According to MACE-MPA-0 (machine-learned potential), PrScOS2 (No. 129) has a volume of 20.1 Å³/atom.

According to r2SCAN, Y2In intermetallic (No. 194) ([1-100] axis strained uniaxially by -1.2%) has a volume of 28.3 Å³/atom. When unstrained Y2In (P63/mmc) is measured, the volume is 28.26 Å³/atom (diffraction).